With PET-MAD-S 1.6 (machine-learned potential), we obtain for rhombohedral Hf₂NbN₂ [R3m, no. 160] a mean atomic volume of 13.3 A^3/atom. With r2SCAN+rVV10, we obtain for rhombohedral TlIrCl₆ [R3̄m, no. 166] a mean atomic volume of 29.9 A^3/atom. Calculations on monoclinic Ni₃Te₂ [P2₁/m, no. 11] with r2SCAN+rVV10 yield a mean atomic volume of 17.0 A^3/atom. Experiment gives it a volume of 17.41 Å³/atom (diffraction). Calculations on monoclinic HfMo₃O₆ [P2/m, no. 10] with DFT-r2SCAN yield a mean atomic volume of 12.3 A^3/atom. With DFT-r2SCAN, we obtain for monoclinic Zr₂TaC₂ [C2/c, no. 15] a mean atomic volume of 14.8 A^3/atom. With DFT-r2SCAN, we obtain for Nb3C2As [P63/mmc] a mean atomic volume of 13.3 A^3/atom. Calculations on cubic ZrZn₆ [Fm3̄m, no. 225] with AM05 yield a mean atomic volume of 17.8 A^3/atom. Calculations on cubic Li₃Tl [Fm3̄m, no. 225] (3 GPa) with DFT-HSE06 yield a mean atomic volume of 16.6 A^3/atom. In experiments on Li3Tl (Fm-3m) at ambient pressure, the volume is 18.55 Å³/atom (diffraction).